{"formula": "cubic dirubidium selenide", "case": "at 0.5 GPa", "xc": "DFT-r2SCAN", "electron band mass [m_0]": 0.33}
{"formula": "CsSnF3", "sg": "R-3", "xc": "rev-vdW-DF2", "formation energy [eV atom⁻¹]": -2.6}
{"formula": "zinc-blende ZnSe", "sg": "F4̄3m", "xc": "SevenNet-0+D3(BJ) (machine-learned potential)", "shear modulus (VRH average) [GPa]": 22.47, "aggregate Young's modulus Y (VRH) [GPa]": 60.47, "energy relative to wurtzite [meV per atom]": -4.11, "Poisson's ratio (Hill)": 0.346, "polycrystalline longitudinal sound velocity [km s⁻¹]": 4.252, "speed of sound (shear waves, polycrystal) [km s⁻¹]": 2.064, "experiment": "shear modulus 28.9 GPa (polycrystal, ultrasonic pulse-echo overlap), Young's modulus 70 GPa, Poisson's ratio 0.29, longitudinal speed of sound 4.58 km/s, transverse speed of sound 2.46 km/s"}
{"formula": "indium niobium molybdenum sulfide In₃Nb₂MoS₆", "sg": "P6̄2m", "case": "wavelength: 633, thickness: 10", "xc": "r2SCAN, for the best-conducting or the mean polarisation", "remark": "above a zero of ε1 at 1.64 eV that is too damped to count", "energy of the lowest-lying plasmon mode for the most conducting or the mean polarization [eV]": 8.70}
{"formula": "antifluorite dipotassium monosulfide", "case": "+3% axial strain in the [111] direction", "xc": "HSE06@PBE", "computed band gap [eV]": 3.3}
{"formula": "plutonium boride Pu₃B₂", "sg": "Amm2", "xc": "DFT-PBE", "magnetic moment per atom [μB per atom]": 0.0}
{"formula": "vanadium palladium silicide VPdSi", "sg": "P4/nmm", "xc": "DFT-PBEsol", "remark": "doubtful: the cell is unstable against strain in DFT", "elastic stiffness coefficient c11 [GPa]": 181.9, "elastic stiffness coefficient c12 [GPa]": 222.5, "elastic stiffness coefficient c13 [GPa]": 133.9, "elastic stiffness coefficient c33 [GPa]": 272.2, "elastic stiffness coefficient c44 [GPa]": 102.3}
{"formula": "HfTaC2", "sg": "P-6m2", "xc": "DFT (LDA)", "density of electronic states g(E) within roughly 0.2 eV on either side of the Fermi level [states/eV per atom]": 0.284, "⟨v_F⟩ [10⁵ m/s]": 6.070}
{"formula": "intermetallic Ca₂MgFeSn₂", "sg": "P4/nmm", "xc": "DFT-r2SCAN", "maximum local magnetic moment [μ_B]": 3.02, "net magnetization [T]": 0.00, "magnitude of the spin polarisation of the Fermi-level density of states [%]": 0.0, "energy by which FM order is favored over the best competing order [meV per magnetic atom]": -231}
{"formula": "Na2Zn", "sg": "I4/mcm", "xc": "PBEsol+D3(BJ)", "computed band gap [eV]": 0.0}
{"formula": "cerium titanium nitride CeTi₂N₄", "sg": "Cmcm", "xc": "DFT-PBE", "bulk modulus K [GPa]": 197}
{"formula": "HfOCl₂", "sg": "P2₁/m", "xc": "r2SCAN+rVV10", "computed lowest direct bandgap [eV]": 4.44}
{"formula": "CaPt6B3", "sg": "P-6m2", "xc": "DFT-r2SCAN", "D_calc [g/cm³]": 13.27, "decomposition energy ΔE_d (compound minus competing phases) [meV per atom]": 20, "energy of cohesion [eV atom⁻¹]": 6.00, "electronic DOS g(E_F) [per eV per atom]": 0.31}
{"formula": "strontium cobalt titanium oxide Sr₂CoTi₂O₇", "sg": "Cmcm", "xc": "r2SCAN+U", "D_calc [g/cm³]": 4.65}
{"formula": "thallium nickel manganese oxide Tl₂NiMnO₆", "sg": "R3", "xc": "r2SCAN+U", "electron band mass [m_0]": 0.34}
{"formula": "caesium iodide (CsI)", "sg": "Fm3̄m", "xc": "DFT-PBE", "bulk modulus K [GPa]": 8, "experiment": "CsI (CsCl structure, Pm-3m): bulk modulus 11.9 GPa (from equation-of-state fit, high-pressure X-ray diffraction)"}